Simulation summary

* BiPtS [P2₁3]: r2SCAN meta-GGA lowest optical phonon at the zone centre (negative if imaginary) 58.80 cm⁻¹, mean linear thermal expansion coefficient at 300 K 9.266 10⁻⁶/K, mean Grüneisen parameter at 300 K 1.559, heat capacity at constant pressure at 300 K 73.32 J/(mol K), entropy at 298.15 K 117.87 J/(mol K)
* Ga₅P₃As₂ [I4̄m2]: r2SCAN meta-GGA lowest optical phonon at the zone centre (negative if imaginary) 64.84 cm⁻¹, mean linear thermal expansion coefficient at 300 K 5.014 10⁻⁶/K, mean Grüneisen parameter at 300 K 0.703, heat capacity at constant pressure at 300 K 223.9 J/(mol K), entropy at 298.15 K 287.6 J/(mol K)
* Pr5Ni6In11 [Cmmm]: r2SCAN meta-GGA energy above hull 0.0 meV/atom, states at Fermi level 0.36 per eV per atom, unenhanced Sommerfeld coefficient 18.7 mJ/(mol K²), density 8.14 g/cm³
* Ga₃RhTi₂ [P6₃/mmc]: r2SCAN meta-GGA energy above hull 27 meV/atom, cohesive energy 4.52 eV/atom, states at Fermi level 0.46 per eV per atom, unenhanced Sommerfeld coefficient 6.48 mJ/(mol K²), density 7.36 g/cm³
* akimotoite (MgSiO₃): GGA-PBEsol mean linear thermal expansion coefficient at 300 K 6.561 10⁻⁶/K, thermal expansion coefficient across the c axis at 300 K 5.615 10⁻⁶/K, thermal expansion coefficient along the c axis at 300 K 8.451 10⁻⁶/K, mean Grüneisen parameter at 300 K 1.308, heat capacity at constant pressure at 300 K 80.50 J/(mol K), entropy at 298.15 K 54.70 J/(mol K) [measured: linear thermal expansion coefficient 8.13 10⁻⁶/K (298 to 876 K, X-ray cell volumes), linear thermal expansion coefficient 10 10⁻⁶/K (ilmenite, along c, 298 to 876 K), heat capacity 78 J/(mol K) (ilmenite, 300 K), standard entropy 54.013 J/(mol K) (akimotoite, 298 K); MgSiO3 (enstatite, Pbca): Grüneisen parameter 1.23 (300 K)]
* InZn₂Au₄ [Cmcm]: r2SCAN meta-GGA energy above hull 78 meV/atom, cohesive energy 2.86 eV/atom, states at Fermi level 0.26 per eV per atom, unenhanced Sommerfeld coefficient 4.20 mJ/(mol K²), density 13.77 g/cm³, formation energy with spin-orbit coupling -0.149 eV/atom
* Zn₀.₅₂Al₀.₂₅Ge₀.₁₅In₀.₀₈Ox glass: r2SCAN+rVV10 (remark: a learned potential made the glass) vibrational entropy at 300 K 2.41 k_B per atom, zero-point energy 70.8 meV/atom
* RuFeCaGe₂ [I4̄m2]: PBEsol+DMFT electronic heat capacity coefficient γ 56.25 mJ/(mol K²)
* Zr6CoGa2 [P-62m]: r2SCAN meta-GGA energy above hull 11 meV/atom, cohesive energy 5.36 eV/atom, states at Fermi level 0.95 per eV per atom, unenhanced Sommerfeld coefficient 20.16 mJ/(mol K²), density 6.94 g/cm³
* BeAg₂GeS₄ [I4̄]: r2SCAN meta-GGA vibrational entropy (50 K) 40.8 J/(mol K), vibrational entropy (100 K) 93.6 J/(mol K), vibrational entropy (200 K) 182.4 J/(mol K), vibrational entropy (298 K) 248.0 J/(mol K), vibrational entropy (600 K) 377.6 J/(mol K), vibrational entropy (1000 K) 476.8 J/(mol K)
* RhY₂GeSi [C2/m]: r2SCAN meta-GGA energy above hull 24 meV/atom, cohesive energy 5.51 eV/atom, states at Fermi level 0.43 per eV per atom, unenhanced Sommerfeld coefficient 5.05 mJ/(mol K²), density 6.33 g/cm³
* Os₆WNb [P3̄m1]: PBEsol+DMFT electronic heat capacity coefficient γ 15.896 mJ/(mol K²)